First-principles data

compound & symmetry & system & functional & result & lab value \\
\hline
MnPS$_3$ (manganese phosphorus trisulfide) & #14 & - & r²SCAN & highest spin moment in any atom-centred sphere 4.31 μB; total energy of the lowest non-AM ordering minus that of the lowest AM ordering -9.5 meV per magnetic atom & MnPS3 (C2/m): ordered moment 4.43 μB (for Mn, by neutron diffraction) \\
LaFCl$_2$ & #160 & +1.5% [1-100] uniaxial strain & r²SCAN+D3(BJ) & atomic volume 24 Å³ per atom & - \\
Fe2SnBr6Cl2 & P-3 & - & HSE06 & calculated E$_g$ (monolayer) 2.23 eV & - \\
Cs3Tb3NpS8 & R-3m & - & r²SCAN+rVV10 & density of states effective mass for electrons 7.0 m0; electron effective density of states (Nc) at room temperature 4.7e+20 per cm³; energy distance to the next-lowest conduction band with the same spin orientation 0.02 eV; hole mass 12 m0; effective hole mass for density of states calculations 9.1 m0; N$_v$ at room temperature 6.9e+20 per cm³ & - \\
Mo$_2$N (dimolybdenum nitride) & #141 & - & r²SCAN & unscreened free-electron (Drude) plasma energy 5.26 eV; lowest unscreened intraband plasma energy over electric-field directions 4.99 eV; lowest plasmon excitation energy 13.55 eV; total solar absorptance of an opaque surface 38 %; fraction of daylight transmitted by a 10-nm-thick film 14 %; energy width ΔE of the hyperbolic window 0.00 eV & - \\
YPtAsO & P4/nmm & - & r²SCAN & optical reflectivity R at 450 nm 35 %; optical reflectivity R at 550 nm 19 %; optical reflectivity R at 633 nm 15 %; optical reflectivity R at 650 nm 16 % & - \\
HgPdP$_2$O$_7$ & #15 & - & r²SCAN & E$_{form}$ -1.7 eV/atom & - \\
strontium nickel fluoride SrNiF$_6$ & #166 & at 16 GPa & M11 & calculated band gap E$_g$ 9.6 eV & - \\